Calculated properties

crystal; symmetry; system; measured; method; remark; result
Na2O2; P-62m, hexagonal; -; volume 12.48 Å³/atom (diffraction); revTPSS; -; average volume per atom 12.6 A^3/atom
CsAg2VO4; I-42m; -; -; r2SCAN; -; "O quadrupolar coupling magnitude 2.40 MHz; highest zero-field quadrupole resonance frequency of the O nuclei 0.689 MHz"
W2Al5; P4/mbm, tetragonal; -; -; r2SCAN; -; "reflectivity at 450 nm 46 %; reflectivity at 550 nm 52 %; reflectivity at 633 nm 56 %; reflectivity at 650 nm 56 %"
hexagonal NbN(10-10)/Mg2PN3(100) junction; -; -; -; r2SCAN+rVV10; -; "minimum interfacial distance 2.30 Å; interfacial dipole shift 1.81 eV"
CaAuAg; Imm2, orthorhombic; -; -; PBEsol; -; softest optical mode frequency at q = 0 (negative if unstable) 48.62 1/cm
RhAs; -; thin film exposing the (100) face, ~11 Å thick; -; LDA; -; electron work function 5.16 eV
Au2BrI; P42cm; -; -; rVV10; -; average volume per atom 30.5 A^3/atom
ordered Zn0.75Cd0.25O; Pmmm, orthorhombic; -; -; PBEsol; -; softest optical mode frequency at q = 0 (negative if unstable) -134.9 1/cm
ordered Sr0.5Ca0.5PdIn2; Amm2, orthorhombic; -; -; r2SCAN; -; "strontium electric field gradient (Vzz) 4.65 ×10²¹ V/m²; Sr quadrupolar asymmetry parameter ηQ 0.44; Sr quadrupolar coupling magnitude 34.3 MHz; highest zero-field quadrupole resonance frequency of the Sr nuclei 5.62 MHz; calcium electric field gradient (Vzz) 2.64 ×10²¹ V/m²; Ca quadrupolar asymmetry parameter ηQ 0.80"
β-Cu3Sb; -; -; -; r2SCAN; elastically unstable; "elastic tensor component C11 82.8 GPa; elastic tensor component C12 127 GPa; elastic tensor component C44 13.5 GPa"
Na2YLaO4; P2/m, monoclinic; -; -; HSE06; -; calculated band gap 5.38 eV
SnP15; P-1; -; -; r2SCAN+rVV10; -; "NN P–P separation 2.18 Å; shortest Sn–P distance 2.77 Å"
Rb2Li2HfTe4; C222, orthorhombic; -; -; r2SCAN+rVV10 shifted to the HSE06 gap; -; "static index of refraction (electronic only) 2.24; ε∞ 5.04; RI at 589 nm 2.43; double refraction at long wavelengths 0.035; refractive-index anisotropy at 589 nm 0.059; direct optical absorption onset E_onset at 1 μm⁻¹ 2.95 eV"
Rh3Zn5; Cmmm, orthorhombic; -; -; r2SCAN; -; "bare intraband plasma frequency ħω_p 4.15 eV; lowest unscreened intraband plasma energy over electric-field directions 3.60 eV; energy of the lowest-lying plasmon 14.15 eV; −ε1/ε2 at 633 nm 0.15; total solar absorptance of an opaque surface 41 %; fraction of daylight transmitted by a 10-nm-thick film 25 %"
C9H12O4; P-1; -; -; r2SCAN+rVV10; -; "average C Bader charge 0.37 e; average H Bader charge 0.13 e; average O Bader charge -1.24 e"
RbOH; Cmc21, orthorhombic; -; -; r2SCAN shifted to the HSE06 gap; -; "direct optical absorption onset E_onset at 1 μm⁻¹ 5.59 eV; calculated absorption onset relative to the band gap 0.27 eV; direct optical absorption onset E_onset at 10 μm⁻¹ 6.74 eV; direct-transition absorption coefficient α(589 nm) 0.00 per μm; theoretical maximum power conversion efficiency of a 0.5 μm thick solar cell from direct absorption 0.0 %"
rock-salt ScC; -; spin-orbit: if heavy; -; r2SCAN; -; r2SCAN square-wire resistivity ρ (w = 8 nm, T = 300 K, any SOC correction included) 16.6 μΩ cm
FrAgS (100) surface; Cmcm, orthorhombic; t_film = 10.7 Å; -; r2SCAN; -; specific surface energy 0.16 J m-2
CaPbIn2O6; R3; -; -; r2SCAN; -; "average QTAIM atomic volume of Ca 11.8 Å^3; average QTAIM atomic volume of Pb 14.4 Å^3; average QTAIM atomic volume of In 12.2 Å^3; average QTAIM atomic volume of O 14.1 Å^3"
Ba4Mn2TiSbO11; I41md, tetragonal; -; -; HSE06; -; calculated band gap 1.50 eV
LiNb0.25Ta0.75O3; R3c, rhombohedral; random solid solution; -; r2SCAN; -; average volume per atom 10.5 A^3/atom
TaPt3Se8; C2/m, monoclinic; 8 GPa; -; r2SCAN+D3(BJ); -; average volume per atom 19.2 A^3/atom
γ-LiAlSiO4; -; -; -; r2SCAN; -; "elastic tensor component C44 44.2 GPa; elastic tensor component C55 41.1 GPa; elastic tensor component C66 39.2 GPa; elastic tensor component C15 -5.5 GPa; elastic tensor component C25 -9.2 GPa; elastic tensor component C35 0.4 GPa"
Sr4Cu; I4/m, tetragonal; -; -; r2SCAN; -; net magnetization 0.012 T
Cs4SrSn3Te9; R3; -; -; r2SCAN+rVV10; -; "strontium electric field gradient (Vzz) -1.24 ×10²¹ V/m²; Sr quadrupolar asymmetry parameter ηQ 0.00; Sr quadrupolar coupling magnitude 9.18 MHz; highest zero-field quadrupole resonance frequency of the Sr nuclei 1.53 MHz; tin electric field gradient (Vzz) 8.19 ×10²¹ V/m²; Sn quadrupolar asymmetry parameter ηQ 0.84"
Sc3AgC; Imma, orthorhombic; -; -; r2SCAN; -; "average QTAIM atomic volume of Sc 12.0 Å^3; average QTAIM atomic volume of Ag 36.7 Å^3; average QTAIM atomic volume of C 18.6 Å^3"
MnPtHfO6; P42nm, tetragonal; -; -; r2SCAN+U; -; "energy above the convex hull 67 meV/atom; calculated density 8.86 g/cm³; energy of formation including the spin-orbit interaction -2.098 eV atom⁻¹"
SrCu4Sn2; I4/mcm; (110) surface; -; r2SCAN; -; electron work function 2.57 eV
CuNbO3; C2/m; interstitial O; -; r2SCAN with HSE06 band edges; -; "no. of unpaired e⁻ (charge -1) 1; no. of unpaired e⁻ (charge -2) 0.00"
AgAlGe2O6; C2/c; interstitial H, in equilibrium with the phases into which the crystal would decompose; -; r2SCAN with HSE06 band edges; -; defect formation enthalpy with the Fermi energy at midgap 1.12 eV
DyCu3Ga2; P6/mmm, hexagonal; -; -; r2SCAN; -; "dip position in the reflection spectrum 450 nm; reflectance at the dip minimum 39 %"
amorphous SnMgGaOx (Sn:Mg:Ga = 76:18:6); -; -; -; r2SCAN with HSE06's shift; a learned potential made the glass; refractive index at a wavelength of 633 nm 2.007